{"formula": "α-Ti", "sg": "P63/mmc", "experiment": "plasma energy 2.52 eV (Drude fit by eye to infrared optical constants)", "xc": "revPBE", "density of states within about 0.2 eV of the Fermi level [states/eV per atom]": 1.031, "mean Fermi velocity [10⁵ m/s]": 2.666, "Drude plasma energy (mean over directions) [eV]": 3.942, "Drude plasma energy (in the basal plane) [eV]": 3.906, "Drude plasma energy (along c) [eV]": 4.016, "resistivity times mean free path, ρλ (mean over directions) [10⁻¹⁶ Ω m²]": 11.42}
{"formula": "monoclinic KO3Cl", "sg": "P21/m", "case": "Te substituting for Cl, 1 in 8", "xc": "PBE", "remark": "doubtful: it includes the strain energy of another functional's geometry", "substitution energy [eV]": -0.65}